DFT results

Calculations on free carriers (electrons) in orthorhombic K2Se3 in Cmc2_1 with HSE06 + spin-orbit coupling yield a 600 K Seebeck coefficient when doped to 1e+18 carriers per cubic centimeter of -566 uV/K, a 600 K Seebeck coefficient when doped to 1e+19 carriers per cubic centimeter of -369 uV/K, a 600 K Seebeck coefficient when doped to 1e+20 carriers per cubic centimeter of -181 uV/K and a 600 K Seebeck coefficient when doped to 1e+21 carriers per cubic centimeter of -37 uV/K.
Calculations on rhombohedral NaGd4S5 in R-3m with r²SCAN yield a volume of 22.3 Å³ per atom.
With r²SCAN, against HSE06's band edges, we obtain for Ca at the Sb position in cubic La3Sb5O12 in I-43m a donor depth below Ec of 2.98 eV and an acceptor energy level EA measured from the top of the valence band of 1.33 eV.
With HSE06, we obtain for rhombohedral K3Tl3ZnF8 in R-3m a calculated smallest direct gap of 4.73 eV, a calculated band gap with SOC of 4.52 eV and a calculated lowest direct energy gap with spin–orbit effects of 4.52 eV.
Calculations on triclinic GdNb2O6 in P-1 with r²SCAN yield an elastic constant C24 of 7.7 GPa, an elastic constant C25 of -5.0 GPa, an elastic constant C26 of -9.9 GPa, an elastic constant C34 of 4.2 GPa, an elastic constant C35 of 16.8 GPa and an elastic constant C36 of 3.9 GPa.
Calculations on monoclinic Na2AgIrF8 in P2/m with r²SCAN yield an electron band mass of 17.00 m_e.
Calculations on orthorhombic Ga2GeO4 in Ama2 with r²SCAN yield a band-gap shift per unit pressure of 25.7 meV/GPa, a calculated band-gap deformation potential dE_g/d ln V of -1.25 eV and a bulk modulus of elasticity of 48.4 GPa.
With r²SCAN + spin-orbit coupling, we obtain for electrons in PtSnO4 in I41md (remark: The undoped crystal's own electrons and holes change the coefficient by 10 μV/K or more up to 10¹⁸ per cm³ at 900 K, and the second set's often at heavier doping and lower temperature too. Those values hang on the gap, and on giving electrons and holes the same relaxation time. r2SCAN usually makes a gap too narrow. HSE06 gives these bands a gap of 2.63 eV) a peak relaxation-time-normalized power factor at 300 K with S at least 100 μV K⁻¹ in absolute value of 5.7 ×10¹⁰ W/(m K² s).
With OFR2, we obtain for NaLuTe2 in R-3m a volume of 29.4 Å³ per atom.
With r²SCAN+rVV10, we obtain for monoclinic OsSbSe in P2_1/c a ρ_calc of 10.70 g cm⁻³, an energy above the lowest-energy combination of other phases of 99 meV/atom and a cohesive energy per atom of 4.85 eV atom⁻¹. Measurements on OsSbSe (P21/c) find a density of 10.89 g/cm³ (arsenopyrite type, 298 K, X-ray density).
With r²SCAN, we obtain for cubic Zr3TaC4 in Pm-3m a ρ_calc of 8.35 g cm⁻³, an energy above the lowest-energy combination of other phases of 26 meV/atom, a cohesive energy per atom of 7.87 eV atom⁻¹ and a total density of states (TDOS) at EF of 0.20 per eV per atom.
Calculations on HfSn2O6 in P42/mnm with r²SCAN+rVV10 yield a calculated electronic band gap of 3.12 eV.
With r²SCAN, we obtain for rhombohedral PdPt4Zn2 in R-3m an unscreened plasma energy of the conduction electrons of 6.45 eV, a smallest principal Drude plasma energy ħω_p of 3.45 eV, a lowest plasmon frequency of 22.84 eV, a −ε′/ε″ (633 nm) of 0.57, a solar-weighted absorptance of an optically thick sample of 29 % and a light transmittance τv of a 10 nm layer of 24 %.
With r²SCAN, we obtain for tetragonal HfCuGe2 in P4/nmm an RMS Fermi speed of 0.63 ×10⁶ m/s, a ħω_ln of 17 meV, a ħω̄_2 of 19 meV, a λ⟨ω²⟩ of 160 meV², an energy below which phonons contribute 50% of the EPC constant λ of 17 meV and a phonon cutoff energy of 31 meV.
With MS-PBEl, we obtain for WF5 in C2/c (+2.4% biaxial strain in the (001) plane) a density of states N(E) averaged over approximately EF ± 0.4 eV of 0.550 states/eV per atom.
With r²SCAN+U, we obtain for tetragonal Fr2FeF6 in I4/mmm a saturation magnetization of 0.24 T.
Calculations on monoclinic MgPd3P (010) in P2_1/m (d_slab = 7.8 Å) with r²SCAN+rVV10 yield an electron work function of 4.59 eV.
Calculations on hexagonal ordered Zr0.5Ti0.5Te in P-6m2 (superlattice period 3 + 3) with PBEsol yield an E_f of -0.85 eV atom⁻¹.
With r²SCAN+rVV10, we obtain for tetragonal AgAl5Te8 in P-42m (evaluated at temperature T = 300 K) a Λ_median of heat-carrying phonons of 33 nm, a median group velocity of heat-carrying phonons of 1.5 km s⁻¹ and a median lifetime of heat-carrying phonons of 21 ps.
Calculations on cubic Fe5Rh3 in Im-3m with r²SCAN yield a saturation magnetization of 2.06 T and a degree of spin polarisation at the Fermi energy of -43 %.
Calculations on orthorhombic Sr2Ge in Pnma with r²SCAN shifted to the HSE06 gap yield a calculated absorption onset energy minus bandgap of 0.03 eV, a threshold energy for direct absorption of 10 per micrometer of 1.61 eV, a direct absorption coefficient at 589 nm of 53 per μm and a theoretical maximum power conversion efficiency of a 0.5 μm thick solar cell from direct absorption of 25.1 %.
With r²SCAN+rVV10 shifted to the HSE06 gap, we obtain for orthorhombic AuInSnSe3 in Cmcm a long-wavelength limit of the optical refractive index n∞ of 3.66, an ion-clamped dielectric constant of 13.4, a refractive index at 589 nm of 4.73, a Δn (long-wavelength limit) of 0.250, a birefringence at 589 nm of 0.568 and a threshold energy for direct absorption of 1 per micrometer of 0.80 eV.
Calculations on triclinic C10H2F4O2S in P-1 (P = 2 GPa) with r²SCAN+D3(BJ) yield a unit-cell edge length a of 5.420 Å, a ρ_calc of 2.202 g cm⁻³, an average nearest-neighbour interatomic distance of 1.307 Å, a minimum first-shell distance around S of 1.711 Å and a longest S–neighbour distance in the first coordination sphere of 1.713 Å. In experiments on C10H2F4O2S (P-1), a = 5.802 Å (single crystal, 120 K, single-crystal X-ray diffraction, on the paper's own axes).
Calculations on ScZr2P2 in P4/mbm with r²SCAN yield an absolute value of eQV_zz/h at the zirconium nucleus of 24.3 MHz, a highest zero-field quadrupole resonance frequency of the Zr nuclei of 7.28 MHz, a P-site Vzz of 1.43 ×10²¹ V/m² and an EFG asymmetry parameter η at the P site of 0.64.
Calculations on orthorhombic VFeCu4 in Cmmm with r²SCAN (remark: doubtful) yield a total magnetic moment per atom of 0.00 Bohr magnetons per atom.
With r²SCAN, we obtain for Ca2MgZn in P4/mmm a Fermi-level DOS projected onto Ca 3d orbitals (per eV per Ca atom) of 0.69 and a Fermi-level DOS projected onto Zn 3d orbitals (per eV per Zn atom) of 0.006.
With HSE06, we obtain for MgAuGa in F-43m (remark: without LO-TO splitting) a top zone-centre optical mode of 234 1/cm.
With r²SCAN, we obtain for FeCu3Al6 in P3m1 a g(EF) of 0.25 per eV per atom.
Calculations on the (110) surface of Mn5Co in Cmmm (ending in half a plane of Mn over Mn, Mn and Co) with r²SCAN yield an outward displacement of the outermost Mn atoms relative to the slab centre of -0.09 Å.
Calculations on P42/mnm TiO2(100) on Ia-3 Gd2O3(110) with r²SCAN+rVV10 with HSE06 band edges (remark: 4f levels left out) yield a VBO (film − the substrate) of 0.114 eV and a CBO (film − the substrate) of -1.90 eV.
With PET-MAD-S 1.6 (machine-learned potential), we obtain for Ba3SiF2 in Immm (remark: without LO-TO splitting) a top zone-centre optical mode of 231 1/cm.
Calculations on C at the P position in monoclinic Ba2CaAl2P4 in C2/m (Wyckoff 4i, x = 0.21, y = 0, z = 0.17, growth conditions giving the defect its lowest formation energy) with r²SCAN+rVV10 with HSE06 band edges yield a formation energy for EF in the middle of the band gap of 1.92 eV.